[PBE] titanium dibromide (TiBr2) (space group Fm-3m, no. 225): maximum atom-resolved spin moment = 1.681 μB
[r2SCAN+D4] lutetium iodide (LuI3) (space group P63/mmc, no. 194): ρ_calc = 4.73 g cm⁻³, formation energy ΔE_cp relative to the most competing phases = 124 meV atom⁻¹; vs observed: LuI3 (BiI3 type, R-3): density = 5.6 g/cm³ (single crystal)
[a learned potential, Reuss's bound at 300 K, on a structure that the potential relaxed and DFT didn't] GdCo2B6 (space group Immm, no. 71): K_R (300 K, MLIP) = 219.3 GPa
[PBEsol] ZnAl (space group Fd-3m, no. 227): volume per atom = 16 Å^3/atom
[r2SCAN+D4] CuC4N3 (space group P1): total magnetic moment per atom = 0.0 μB/atom
[PBE] Sc3Ni2Al3 (space group P-62m): total magnetic moment per atom = 0.0 μB/atom
[r2SCAN, with polar phonons by Feynman's polaron] Na2PdC2 (space group P-3m1): electron large-polaron effective mass = 0.271 m_0
[PBEsol] half-Heusler TiNiGe (space group F-43m), at 6 GPa: softest optical mode frequency at q = 0 (negative if unstable) = 261.4 cm⁻¹, direction-averaged lattice contribution to the thermal conductivity at 300 K = 28.96 W/m-K, mean phonon thermal conductivity κ_ph at 300 K, excluding phonon-isotope scattering = 32.31 W/m-K
[PBE] RbSbBrF3 (space group P-1): volume per atom = 25 Å^3/atom; vs observed: volume = 22.29 Å³/atom (diffraction)
[r2SCAN] LiCu2Si (space group Fm-3m, no. 225): ρ_calc = 5.81 g cm⁻³, formation energy ΔE_cp relative to the most competing phases = 10 meV atom⁻¹, cohesive energy of the solid = 3.72 eV atom⁻¹, N(E_F) = 0.22 per eV per atom
[PBEsol] MgCoNiSi2 (space group P4/nmm, no. 129): total magnetic moment per atom = 0.0 μB/atom
[r2SCAN+rVV10] TlCuRe2O8 (space group P-3m1, no. 164): heat of formation = -1.5 eV atom⁻¹
[PBEsol] rutile-type silica, at a pressure of 8 GPa: bulk elastic modulus = 332 GPa; vs observed: SiO2 (stishovite, P42/mnm) at ambient pressure: bulk modulus = 302 GPa
[LDA] PbSnS2(10-10) surface (space group R-3m, no. 166), thickness t = 4.8 Å: VBM depth below vacuum = 5.2 eV
[PET-OMat-S (machine-learned potential)] Ge3SnSi2N8 (space group Pm, no. 6): heat of formation = -0.3 eV atom⁻¹
[r2SCAN] Cs2AgCoI6 (space group Fm-3m, no. 225), spin polarization neglected: theoretical smallest valence-to-conduction band separation at the same k-point = 0.17 eV